Computed values

Q: What does DFT (r2SCAN) give for the O 1s core level of orthorhombic LaGaO3 (Pnma, orthorhombic) (reference: IrO2, in space group 136)?
A: The binding energy relative to the valence band maximum is 527.79 eV, the core-electron binding energy shift (ΔCEBE) is -2.21 eV, the core-level shift excluding final-state screening is -3.69 eV and the final-state screening contribution to the chemical shift is 1.47 eV.

Q: What does r2SCAN+rVV10 give for Ca2AlO3Cl (P4/nmm, tetragonal)?
A: The DOS effective mass md* of the conduction band is 0.88 m_0, the Nc at room temperature is 2.1e+19 cm^-3, the energy separation between the two lowest conduction bands is 0.36 eV, the hole effective mass is 1.3 m_0, the hole density-of-states effective mass is 3.0 m_0 and the effective density of states at the valence band edge at room temperature is 1.3e+20 cm^-3.

Task: estimate the DFT (LDA) result for Na3SbO4 (P-43n).
Answer: computed Eg^dir 2.324 eV

Q: What does hybrid DFT (HSE06) give for CuB2O4 (C2/c, monoclinic) (remark: not the ground state)?
A: The calculated density is 4.392 g cm⁻³, the avg. NN distance rNN is 1.520 Å, the lattice constant a is 9.100 Å, the lattice parameter b is 5.851 Å, the c-axis lattice parameter is 4.355 Å and the β (conventional cell) is 103.4 °.
In experiments on CuB2O4 (tetragonal, I-42d), the density is 3.859 g/cm³.

Q: What does DFT (r2SCAN) give for ZnMoN2 (P63/mmc) (+1.5% biaxial strain in the (10-10) plane, other dimensions held)?
A: The min. optical phonon freq. at Γ (imag. as negative) is 54.60 cm-1.

Task: estimate the DFT (r2SCAN) result for CaTm2S4 (Pnma, orthorhombic) (at a temperature of 300 K).
Answer: phonon frequency at 50% of cumulative κ_lat (grain size 100 nm) 60 cm-1 and phonon frequency at 90% of cumulative κ_lat (grain size 100 nm) 148 cm-1

Task: estimate the DFT (r2SCAN) result for Ti2VC3 (Immm, orthorhombic).
Answer: worst-axis ρ0λ 15.6 ×10⁻¹⁶ Ω m²

Q: What does r2SCAN+rVV10 shifted to the HSE06 gap give for Cs2Br5Cl12 (C2/m, monoclinic)?
A: The computed absorption edge offset above Eg is 0.00 eV, the threshold energy for direct absorption of 10 per micrometer is 0.79 eV, the α_direct at λ = 589 nm is 3.6 per μm and the maximum theoretical PV efficiency for a 0.5-micrometer-thick absorber (direct absorption only) is 19.9 %.

Task: estimate the DFT (r2SCAN) result for Ba2Si3O8 (P21, monoclinic).
Answer: refractive index with the optical electric field at polar angle 83° from the z-axis and azimuthal angle 0° from the x-axis 1.628, n (E ∥ b) 1.634 and refractive index with the optical electric field at polar angle 7° from the z-axis and azimuthal angle 180° from the x-axis 1.653
Measurements on Ba2Si3O8 (P21/c) find a refractive index of 1.641 (powder, at 656 nm, greatest principal value, immersion).

Q: What does DFT (r2SCAN) give for Ca2BN2F (Pnma, orthorhombic)?
A: The incompressibility is 84 GPa.

Task: estimate the r2SCAN+rVV10 with HSE06 band edges result for a Se-on-P substitution (Se_P) in orthorhombic SiP2 (Pbam, orthorhombic) (4h site at (0.04, 0.88, 0.5), under the most favorable growth conditions for the defect).
Answer: defect formation enthalpy with the Fermi energy at midgap 0.86 eV

Q: What does hybrid DFT (HSE06) give for CaAg2SiSTe3 (Cm)?
A: The V/N is 30.0 Å^3/atom.

Q: What does r2SCAN+U give for CaMnO(SeO3) (C2)?
A: The formation enthalpy is -2.02 eV/atom.

Q: What does r2SCAN+rVV10 give for a (110)-oriented AgCd2GaTe4 surface (I-42m, tetragonal) (AgGaTe2 termination above Te, from the bulk band edges)?
A: The surface electron affinity χ is 4.36 eV.

Task: estimate the DFT (r2SCAN) result for Yb4SiSe3 (P2/c, monoclinic).
Answer: calculated density 8.022 g cm⁻³, avg. NN distance rNN 2.888 Å, lattice constant a 7.241 Å, lattice parameter b 8.246 Å, c-axis lattice parameter 7.031 Å and β (conventional cell) 109.3 °

Task: estimate the DFT (r2SCAN) result for ScMg2Zn3 (P-3m1, trigonal).
Answer: Sc 3d electron count per atom (filled states) 2.5, occupied Sc 3d band centre relative to EF -1.72 eV, Zn 3d electron count per atom (filled states) 10 and occupied Zn 3d band centre relative to EF -7.58 eV

Task: estimate the DFT (PBEsol) result for MgZn4STe4 (I-4, tetragonal).
Answer: min. optical phonon freq. at Γ (imag. as negative) 60.83 cm-1, relative permittivity εr (electronic contribution, averaged over directions) 7.912, long-wavelength index of refraction (isotropic average) 2.813 and birefringence (ne − no) -0.015

Q: What does r2SCAN+SOC give for TaNiAs (Pnma) (remark: The undoped crystal's own electrons and holes change the coefficient by 10 μV/K or more up to 10²¹ per cm³ at 300 K, up to 10²¹ at 600 K and up to 10²¹ at 900 K, and the second set's often at heavier doping and lower temperature too. Those values hang on the overlap, and on giving electrons and holes the same relaxation time. r2SCAN can close a real gap. HSE06 gives these bands no gap)?
A: The intrinsic σ/τ along the a axis at room temperature is 55 ×10¹⁸ per Ω m s, the intrinsic σ/τ along the a axis at 600 K is 70 ×10¹⁸ per Ω m s, the intrinsic σ/τ along the a axis at 900 K is 88 ×10¹⁸ per Ω m s, the conductivity-to-relaxation-time ratio (undoped, b direction, 300 K) is 45 ×10¹⁸ per Ω m s, the conductivity-to-relaxation-time ratio (undoped, b direction, 600 K) is 59 ×10¹⁸ per Ω m s and the conductivity-to-relaxation-time ratio (undoped, b direction, 900 K) is 74 ×10¹⁸ per Ω m s.

Task: estimate the r2SCAN+rVV10 result for KGaCl4 (Pnna, orthorhombic) (at a temperature of 300 K).
Answer: phonon frequency below which 50% of the heat is carried 28 cm-1 and phonon frequency below which 90% of the heat is carried 105 cm-1

Task: estimate the r2SCAN with HSE06 band edges result for a Sb vacancy (V_Sb) in Li3SmSb2 (P-3m1, trigonal) (growth conditions giving the lowest defect formation energy) (remark: further charges may be stable).
Answer: ΔEf(q = +2) with the Fermi energy at the VBM 1.12 eV, ΔEf(q = +1) with the Fermi energy at the VBM 0.65 eV and ΔEf(q = 0) with the Fermi energy at the VBM 0.72 eV

Q: What does r2SCAN+rVV10 give for Tl2NpCl6 (P21/c, monoclinic)?
A: The DOS effective mass md* of the conduction band is 10 m_0, the Nc at room temperature is 7.9e+20 cm^-3, the CB1–CB2 separation within the CBM spin channel is 0.00 eV, the absolute energy difference between the majority- and minority-spin conduction band edges is 0.46 eV, the hole effective mass is 19 m_0 and the hole density-of-states effective mass is 13 m_0.

Task: estimate the r2SCAN+rVV10 result for Cd3TeSe2 (Fdd2, orthorhombic).
Answer: average second-order on-site IFC of Cd atoms 84 N/m, average second-order on-site IFC of Te atoms 112 N/m and average second-order on-site IFC of Se atoms 114 N/m

Task: estimate the DFT (r2SCAN) result for CuZr (Pm-3m, cubic) (+4.5% uniaxial deformation along [111]).
Answer: V/N 17.5 Å^3/atom

Task: estimate the hybrid DFT (HSE06) result for Sr3Fe2O5 (Cmmm, orthorhombic).
Answer: computed energy band gap 2.16 eV

Q: What does r2SCAN+SOC give for mobile holes (h⁺) in PtSeO3 (P21/m, monoclinic)?
A: The S at carrier concentration 1e+18 cm⁻³ and T = 300 K is 666 μV K⁻¹, the S at carrier concentration 1e+19 cm⁻³ and T = 300 K is 469 μV K⁻¹, the S at carrier concentration 1e+20 cm⁻³ and T = 300 K is 280 μV K⁻¹ and the S at carrier concentration 1e+21 cm⁻³ and T = 300 K is 125 μV K⁻¹.

Task: estimate the r2SCAN+rVV10 result for the β-W(110)/Cu6Sn5(100) interface.
Answer: separation work 3.87 J/m², closest atomic contact across the interface 2.61 Å and contact potential across the interface 0.264 eV

Task: estimate the r2SCAN shifted to the HSE06 gap result for Na2MgPt2O6 (C2/m).
Answer: threshold energy for direct absorption of 1 per micrometer 4.00 eV, computed absorption edge offset above Eg 0.30 eV, threshold energy for direct absorption of 10 per micrometer 4.26 eV, α_direct at λ = 589 nm 0.00 per μm and maximum theoretical PV efficiency for a 0.5-micrometer-thick absorber (direct absorption only) 0.0 %

Q: What does hybrid DFT (HSE06) give for Cs2Au2ThSe4 (C2/m, monoclinic)?
A: The computed smallest direct gap is 1.57 eV, the computed Eg^SOC is 1.55 eV and the computed Eg^dir (with SOC) is 1.55 eV.

Task: estimate the r2SCAN+rVV10 and r2SCAN result for Mg3TeSe2 (Cc, monoclinic).
Answer: stiffness coefficient c46 -6.8 GPa

Q: What does hybrid DFT (HSE06) give for an O vacancy (V_O) in melt-quenched amorphous Ta2O5 (remark: this method missed its lab check; a learned potential made the glass; only 3 of 12 sites gave a value)?
A: The standard deviation of the site distribution of vertical levels for the +1 to 0 transition, referenced to the valence band top is 0.18 eV.

Q: What does r2SCAN+rVV10 give for IrNb3S8 (C2/c, monoclinic)?
A: The Ir 5d electron count per atom (filled states) is 7.4, the occupied Ir 5d band centre relative to EF is -4.29 eV, the Nb 4d electron count per atom (filled states) is 4.0, the S 3p electron count per atom (filled states) is 4.4 and the occupied S 3p band centre relative to EF is -3.83 eV.

Q: What does HSE06+SOC give for electrons in ruarsite (RuAsS) (P21/c)?
A: The S at carrier concentration 1e+18 cm⁻³ and T = 900 K is -758 μV K⁻¹, the S at carrier concentration 1e+19 cm⁻³ and T = 900 K is -564 μV K⁻¹, the S at carrier concentration 1e+20 cm⁻³ and T = 900 K is -369 μV K⁻¹ and the S at carrier concentration 1e+21 cm⁻³ and T = 900 K is -195 μV K⁻¹.